Calculated properties

| Formula | Space group | System | Method | Remark | Result | experimental value |
|---|---|---|---|---|---|---|
| CdIn7Se8 | Pm | middle pair | r2SCAN+D4 | - | calculated maximum gap around the Fermi energy 0.445 eV; calculated electronic gap between occupied and empty levels 0.000 eV | - |
| D019 WCo3 | P63/mmc | +2.4% biaxial strain in the (0001) plane | PET-OMat-S (machine-learned potential) | - | V/N 11.9 Å3/atom | unstrained WCo3 (P63/mmc): volume = 11.69 Å³/atom (diffraction) |
| CdSb2 | I4122 | Pb substituting for Sb, 1 in 16 | hybrid DFT (HSE06) | doubtful: it includes the strain energy of another functional's geometry | ΔE_sub 1.11 eV | - |
| BaV4O8 | C2/m | - | r2SCAN+U | - | conduction-band effective mass 4.20 mₑ | - |
| PtIrO4 | Cmmm | (010) surface plane | DFT (r2SCAN) | - | surface energy per unit area 1.24 J/m² | - |
| NdCoSi2 | Cmcm | - | DFT (r2SCAN) | - | DOS at the Fermi level 0.47 per eV per atom | - |
| CrRuP | P-62m | - | DFT (r2SCAN) | - | μ_0M_s 0.31 T; spin polarisation P(EF) -14 % | - |
| RuPtAl2 | Fm-3m | - | DFT (r2SCAN) | - | DOS at the Fermi level 0.26 per eV per atom | - |